Calculated properties

## MgCd₂S₃ (#164), biaxially strained by +4.5% in the (0001) plane
AM05 results
volume: 20.1 Å³/atom

## amorphous Si₀.₉₄Zr₀.₀₆O₀.₀₉₆N₁.₂₇
r²SCAN+rVV10 results
remark: a learned potential made the glass
Cahill-Pohl minimum thermal conductivity at 300 K: 1.6 W/(m K)
Cahill-Pohl minimum thermal conductivity at high temperature: 2.3 W/(m K)
longitudinal speed of sound: 9.73 km/s
transverse speed of sound: 5.58 km/s

## LiRaBS3 (P21/c)
r2SCAN meta-GGA results
mean Bader charge (Li): 0.89 e
mean Bader charge (Ra): 1.58 e
mean Bader charge (B): 1.75 e
mean Bader charge (S): -1.41 e

## chalcopyrite magnesium germanium phosphide
AMSET without the carriers' screening of phonons (r²SCAN's bands fitted to HSE06's, with spin-orbit coupling) results
share of polar phonons in the pure crystal's scattering of holes at 900 K: 88 %
ratio of the best axis's peak power factor with holes at 900 K by AMSET to the worst axis's at that doping: 1.1
peak power factor with holes at 900 K by AMSET along the best axis: 24.5 μW/(cm K²)
conductivity with 10¹⁹ holes per cm³ at 900 K by AMSET: 26 S/cm
mobility with 10¹⁹ holes per cm³ at 900 K by AMSET: 16 cm²/(V s)

## Nb₁₅In (#221)
r2SCAN meta-GGA results
bulk modulus: 168 GPa

## HfSiO4 (I41/amd), temperature: 300
HSE06 hybrid DFT results
lattice thermal conductivity in its best direction at 300 K by the Boltzmann equation in HSE06: 22.13 W/(m K)
mean lattice thermal conductivity with one isotope of each element at 300 K by the Boltzmann equation in HSE06: 20.10 W/(m K)
share of the heat-carrying phonons' scattering that is by four-phonon collisions at 300 K by the Boltzmann equation in HSE06: 3.1 %
free path beyond which half of the heat is carried at 300 K by the Boltzmann equation in HSE06: 82.8 nm
lattice thermal conductivity along a at 300 K by the Boltzmann equation in HSE06: 18.88 W/(m K)
lattice thermal conductivity along b at 300 K by the Boltzmann equation in HSE06: 18.88 W/(m K)
experiment: thermal conductivity 11 W/(m K) (polycrystal, 295 K)

## Ni5S4 (I-42m)
r2SCAN meta-GGA results
mean Bader basin volume (Ni): 11.2 Å³
mean Bader basin volume (S): 18.5 Å³

## MgBePtO4 (Pnma), (101) surface
r2SCAN meta-GGA results
surface energy: 1.45 J/m2

## Ba₂CoNpO₆ (#225)
r²SCAN+U shifted to the HSE06 gap results
refractive index at long wavelengths: 2.23
electronic permittivity: 4.96
refractive index at 589 nm: 2.33
Abbe number: 15
onset of direct absorption at 1 per μm: 3.40 eV
calculated onset above band gap: 0.33 eV

## TlTi₂Cl₆ (#12)
r²SCAN+U+rVV10 results
electron mass (along a): 3.4 m_e
electron mass (along b): 3.8 m_e

## (NH₄)₂ReBr₆ (#225)
r²SCAN+rVV10 results
electrons per atom (filled shells, Br 4p): 5.4
band centre from the valence band top (filled shells, Br 4p): -2.33 eV

## mullite-type YbMn₂O₅
HSE06 hybrid DFT results
calculated least direct gap: 3.05 eV

## P₀.₇Mg₀.₃O₂.₀₅/Si interface
dielectric-dependent PBE0 results
remark: a learned potential made the glass; this method failed its lab check
calculated insulator gap: 9.377 eV

## GeFBr (#11), fixed SnFBr cell
HSE06+BSE results
binding energy of the lowest direct exciton: 0.621 eV
refractive index at 589 nm with excitons: 2.278

## Zr(C₂O₄)(OH)₂ (#15)
r2SCAN meta-GGA results
vibrational free energy (50 K): 144 meV/atom
vibrational free energy (100 K): 143 meV/atom
vibrational free energy (200 K): 137 meV/atom
vibrational free energy (298 K): 126 meV/atom
vibrational free energy (600 K): 65 meV/atom
vibrational free energy (1000 K): -62 meV/atom

## Ga(NO₂)(NO₃)₄ (#5), (100) facet
r²SCAN+rVV10 results
surface energy: 0.21 J/m2

## SrNiAl₄Si₂ (#123)
r2SCAN meta-GGA results
plasma frequency: 3.50 eV
rms Fermi velocity: 6.52 ×10⁵ m/s
resistivity times mean free path: 28.1 ×10⁻¹⁶ Ω m²
lowest plasma frequency: 3.09 eV
highest plasma frequency: 3.69 eV
resistivity times mean free path along best axis: 26.6 ×10⁻¹⁶ Ω m²

## C₂₀H₁₄N₂O₈ (#2), pressurized to 4 GPa
SevenNet-l3i5+D3(BJ) (machine-learned potential) results
volume: 7.9 Å³/atom
experiment: C20H14N2O8 (P-1) at ambient pressure: volume 9.84 Å³/atom (296 K, diffraction)

## K₂MgO₂ (#72)
HSE06 hybrid DFT results
calculated least direct gap: 4.55 eV
density: 2.63 g/cm³
energy above competing phases: 1 meV/atom

## BaFeF₅ (#15)
r²SCAN+U results
mean Bader charge (Ba): 1.77 e
mean Bader charge (Fe): 2.14 e
mean Bader charge (F): -0.78 e

## Rh₂CuAl (#123)
HSEsol results
remark: doubtful: differences from other cells or methods may come from unequal k-meshes, smearings or other settings
lowest optical phonon at the zone centre (negative if imaginary): 105.1 cm⁻¹

## Rb₂YPuO₆ (#225)
r²SCAN+U results
mean Bader basin volume (Rb): 22.0 Å³
mean Bader basin volume (Y): 12.7 Å³
mean Bader basin volume (Pu): 12.8 Å³
mean Bader basin volume (O): 14.6 Å³

## Na₂UNbO₆ (#99)
r²SCAN+U results
quadrupole coupling size (Nb): 69.0 MHz
highest NQR line (Nb): 11.5 MHz

## NaFeS₂ (#12)
r²SCAN+rVV10 results
field gradient Vzz (Na): -0.82 ×10²¹ V/m²
field gradient's asymmetry (Na): 0.21
quadrupole coupling size (Na): 2.07 MHz
highest NQR line (Na): 1.04 MHz
field gradient Vzz (Fe): -2.34 ×10²¹ V/m²
field gradient's asymmetry (Fe): 0.34

## Ca₁₀V₃O₁₂(PO₄)₃F₂ (#174)
r2SCAN meta-GGA results
mean on site force constant (Ca): 119 N/m
mean on site force constant (V): 862 N/m
mean on site force constant (P): 1018 N/m
mean on site force constant (O): 286 N/m
mean on site force constant (F): 63 N/m

## D03 TaW₃, (111) facet, outermost layer a half-occupied layer of Ta, subsurface W
r2SCAN meta-GGA results
tensile surface stress averaged over directions: 3.4 N/m

## P63/mmc WSe2(0001) on Cm ScAl3N4(010) [wurtzite (11-20)]
r²SCAN+rVV10 results
work of separation: 0.423 J/m²
shortest distance across: 3.13 Å
interface dipole: 0.0917 eV

## Ca₂AuZn₄Si₃ (#115)
GGA-PBEsol results
density of states within about 0.4 eV of the Fermi level: 0.251 states/eV per atom

## In₂Al₄P₃As₃ (#156), biaxially strained by +1% in the (0001) plane
r2SCAN meta-GGA results
lowest optical phonon at the zone centre (negative if imaginary): 37.91 cm⁻¹

## RhPd8 (I4/mmm)
PET-OMAD-S (machine-learned potential) results
volume: 14.4 Å³/atom

## L21 Ru₂NbAl
HSE06 + spin-orbit coupling results
undoped Seebeck coefficient with scattering by density of states (300 K): -241 μV/K
undoped Seebeck coefficient with scattering by density of states (600 K): -139 μV/K
undoped Seebeck coefficient with scattering by density of states (900 K): -102 μV/K

## C8H2O4F4·2H2O (P21/c)
r²SCAN+rVV10 results
calculated least direct gap: 3.23 eV